Computed values

We ran r²SCAN+U on MnO$_{5}$Sr$_{2}$Ti in #46 (remark: without LO-TO splitting) and found that its highest phonon wavenumber at q = 0 (without LO–TO splitting) is 777 cm-1.
When a substitutional Si impurity at the Al site (SiAl) in Al$_{2}$GeO$_{6}$Sr in #15 (optimal growth conditions for forming the defect) is calculated with r²SCAN with HSE06 band edges (remark: further charges may be stable), the ΔH$_{f}$ (E$_{F}$ = E$_{VBM}$ + E$_{g}$/2) is -0.15 eV.
When AlSe in P-6m2 is calculated with r²SCAN+rVV10, the net magnetization is 0.00 μ_B/atom.
When a neutral Pt vacancy (VPt) in BPt$_{2}$Y in #180 (under platinum-rich conditions) is calculated with r²SCAN, the E$_{f}$ (unrelaxed) is 3.05 eV and the total moment difference (final − initial) is 0.0 μ_B.
When Ni$_{2}$SiO$_{4}$ (nickel(II) orthosilicate) in #227 is calculated with RPBE, the heat of formation is -1.36 eV atom⁻¹. As measured, it has a formation enthalpy of -1390 kJ/mol (powder, 298.15 K).
When Fe$_{5}$Ga$_{2}$Si in #139 is calculated with r²SCAN, the spin-spiral energy gain over the lowest collinear state is 0.0 meV per magnetic atom, the fraction of the spin-twist energy cost canceled by competing exchange interactions is 10 %, the departure from collinearity between the closest mutually rotated neighbouring moments in the spiral is 0.00 ° and the twist rate of the spin spiral is 0 ° per nm.
When a Se vacancy (VSe) in As$_{4}$CdGa$_{4}$Se in #160 is calculated with r²SCAN with HSE06 band edges, the (0/-) CTL above the VBM is 0.95 eV and the (0/-) CTL below the CBM is 0.16 eV.
We ran r²SCAN on Al$_{3}$FeSc$_{4}$ in #123 and found that its modulus of elasticity in shear is 37 GPa and its E is 97 GPa.
When wurtzite magnesium telluride (lattice parameters and atomic positions from r2SCAN+rVV10) is calculated with G0W0@r²SCAN, the theoretical min. direct gap is 4.14 eV. In the lab, it shows a band gap of 3.49 eV (β, wurtzite, direct).
We ran r²SCAN + SOC on n-type conduction in Na$_{2}$O$_{7}$P$_{2}$Pd in #15 (remark: The electrons are so heavy that they may hop rather than move in bands, which the calculation assumes) and found that its max. power factor/τ (T = 300 K) is 8.0 ×10¹⁰ W/(m K² s), its max. power factor/τ (T = 600 K) is 7.9 ×10¹⁰ W/(m K² s) and its max. power factor/τ (T = 900 K) is 7.0 ×10¹⁰ W/(m K² s).
When LiO$_{2}$Ta in #194 is calculated with LDA, the elastic stiffness coefficient c$_{33}$ is 270.8 GPa, the elastic stiffness coefficient c$_{44}$ is 70.60 GPa, the Poisson's ratio ν$_{H}$ in the Hill approximation is 0.228, the longitudinal sound velocity v$_{l}$ (polycrystalline) is 5.898 km s⁻¹, the polycrystalline shear wave velocity is 3.501 km s⁻¹ and the Debye temperature from elastic constants is 551.4 K.
When La$_{3}$Ni$_{2}$Si$_{7}$ in #65 is calculated with r²SCAN, the spectral reflectance R(λ) at 450 nm is 53 %, the spectral reflectance R(λ) at 550 nm is 57 %, the spectral reflectance R(λ) at 633 nm is 59 % and the spectral reflectance R(λ) at 650 nm is 60 %.
We ran r²SCAN on AsMgNi in #129 and found that its magnitude of e²qQ/h at the Ni site is 7.87 MHz, its highest-frequency Ni NQR line is 3.94 MHz, its principal component of the electric field gradient at the arsenic site is -6.34 ×10²¹ V/m², its η$_{Q}$(As) is 0.00, its magnitude of e²qQ/h at the As site is 47.7 MHz and its highest-frequency As NQR line is 23.8 MHz.
When HgK$_{2}$SSe$_{3}$Si in #8 is calculated with PET-MAD-S 1.6 (machine-learned potential), the lowest optical phonon frequency at Γ (imaginary shown as negative) is 36.17 cm-1.
When BaSr3Sb2O in I4mm is calculated with r²SCAN+rVV10, the mean Ba on-site force constant is 57 N/m, the mean Sr on-site force constant is 78 N/m, the mean Sb on-site force constant is 69 N/m and the mean O on-site force constant is 83 N/m.
We ran r²SCAN on Nb$_{4}$O$_{8}$Sr in #8 and found that its resistivity–mean free path product along the worst axis is 115 ×10⁻¹⁶ Ω m².